Calculated properties

Crystal  Symmetry  Case  Functional  Remark  Result  experimental value
chromium germanium telluride  R3̄  at 300 K  r²SCAN+rVV10  -  lattice contribution to the thermal conductivity parallel to a 12 W m⁻¹ K⁻¹; κ_lat (b axis) 12 W m⁻¹ K⁻¹; LTC along the c-axis 1.5 W m⁻¹ K⁻¹  thermal conductivity 5.34 W/(m K) (single crystal, in the basal plane, 300 K, in-plane total conductivity), thermal conductivity 1.8 W/(m K) (polycrystal, 300 K, laser flash)
Sc₂Fe₉Al₈  R3̄m  -  DFT (r2SCAN)  metallic, and in good metals electrons carry most of the heat  B/G 1.35; longitudinal sound velocity 6.96 km/s; shear wave velocity 4.25 km/s; mean sound velocity vm 4.69 km/s; θD 579 K; minimal lattice thermal conductivity (k_min) 1.5 W m⁻¹ K⁻¹  -
rhombohedral nickel carbide  -  Al_Ni, 16.7% Al  DFT (r2SCAN)  -  density of states within about 0.4 eV of the Fermi energy 0.365 states/eV per atom  -
SrHo2S4  Pnma  at 300 K  DFT (r2SCAN)  -  frequency at 50% cumulative lattice thermal conductivity for 100 nm grains 53 cm^-1; frequency at 90% cumulative lattice thermal conductivity for 100 nm grains 118 cm^-1  -
a-Hf₂₂.₇Mg₁₃.₁Al₆.₃O₃₇.₆N₂₀.₃  -  -  r²SCAN+rVV10  a learned potential made the glass  gravimetric density 7.316 g/cm^3; Young's modulus E 156.060 GPa; average coordination number of the cations 5.249; bond length (mean) 2.071 Å; formation energy -2.714 eV per atom  -
ordered AlSnSe₁.₅S₀.₅  Fmm2  -  hybrid DFT (HSE06)  -  cell volume per atom 26 Å³/atom  -
Sr3SiO5  P4/ncc  (101) surface, ending in half a plane of O over O, from the bulk band edges  DFT (r2SCAN)  -  CBM depth below vacuum 0.4 eV  -
trigonal AlPO₄(0001)/tetragonal SnO₂(101) heterojunction  -  -  r²SCAN+rVV10 with HSE06 band edges  -  ΔEv (AlPO₄ relative to SnO₂) -0.825 eV; ΔEc (AlPO₄ relative to SnO₂) 4.16 eV  -